Computed values

BaBi₂Al₂O₇ (R32, rhombohedral), -2% uniaxial strain along [0001] | r2SCAN meta-GGA | cell volume per atom: 17.5 Å^3/atom
SrPt₂As₂ (P2₁/c, monoclinic) | r2SCAN meta-GGA | cell volume per atom: 20.0 Å^3/atom
La₂RhGa (P2₁/m, monoclinic) | r2SCAN meta-GGA | cell volume per atom: 26.2 Å^3/atom
AgBS₂ (I4̄2d, tetragonal) | r²SCAN+rVV10 | cell volume per atom: 15.9 Å^3/atom
EuYbCd₂Sn₂ (P3m1, trigonal) | r2SCAN meta-GGA | cell volume per atom: 26.7 Å^3/atom
Au₅Bi₂ (C2/m, monoclinic) | r2SCAN meta-GGA | cell volume per atom: 21.7 Å^3/atom
LaCoGe3 (I4mm) | GGA-PBE | cell volume per atom: 18.9 Å^3/atom; vs observed: volume 18.67 Å³/atom (diffraction)
HgₓMg₁₋ₓTe (x = 0.114) (F4̄3m, cubic), chemically disordered alloy | r²SCAN+rVV10 | cell volume per atom: 33.5 Å^3/atom
rock-salt ThN (Fm-3m) | r2SCAN meta-GGA | cell volume per atom: 17.3 Å^3/atom; vs observed: volume 17.01 Å³/atom (diffraction)
MoSi₂O₆ (C2/c, monoclinic) | r²SCAN+U | cell volume per atom: 12.3 Å^3/atom
NaBa₃Sc₂InAs₂O₅ (I4̄m2, tetragonal) | r2SCAN meta-GGA | cell volume per atom: 18.9 Å^3/atom
7M-Ca₂Ta₂O₇ | HSE06 hybrid DFT | cell volume per atom: 12.9 Å^3/atom; vs observed: Ca2Ta2O7 (Fd-3m): volume 12.67 Å³/atom (diffraction)
Hg2CdSe3 (Cc) | r²SCAN+rVV10 | cell volume per atom: 28.8 Å^3/atom
ZnCoIrO₆ (P3̄1c, trigonal) | r²SCAN+U | cell volume per atom: 10.2 Å^3/atom
PbTa₂V₂O₁₁ (R3̄m, rhombohedral) | r2SCAN meta-GGA | cell volume per atom: 15.1 Å^3/atom
ZnCdTi₂O₆ (R3, rhombohedral), 1 + 1 superlattice | MACE-MPA-0+D3(BJ) (machine-learned potential) | cell volume per atom: 11.0 Å^3/atom
CB₄Cl₆O (R3m, rhombohedral) | rVV10 | cell volume per atom: 20.8 Å^3/atom; vs observed: volume 22.69 Å³/atom (292 K, diffraction)
LaNbCo₄ (F4̄3m, cubic) | MACE-MPA-0 (machine-learned potential) | cell volume per atom: 14.5 Å^3/atom
Y₈GaP₃Te₄ (R3̄m, rhombohedral) | r²SCAN+rVV10 | cell volume per atom: 26.2 Å^3/atom
MgCdS2 (Pmc21) | GGA-PBEsol | cell volume per atom: 23.6 Å^3/atom
β-FeP₄ | r2SCAN meta-GGA | cell volume per atom: 14.5 Å^3/atom; vs observed: volume 14.55 Å³/atom (diffraction)
InGaWO₆ (P4̄2₁m, tetragonal) | HSE06 hybrid DFT | cell volume per atom: 11.3 Å^3/atom
Mn2Pd8As (P4/mmm) | r2SCAN meta-GGA | cell volume per atom: 15.3 Å^3/atom
Mg₃NiGa₃ (C2/m, monoclinic) | r2SCAN meta-GGA | cell volume per atom: 17.8 Å^3/atom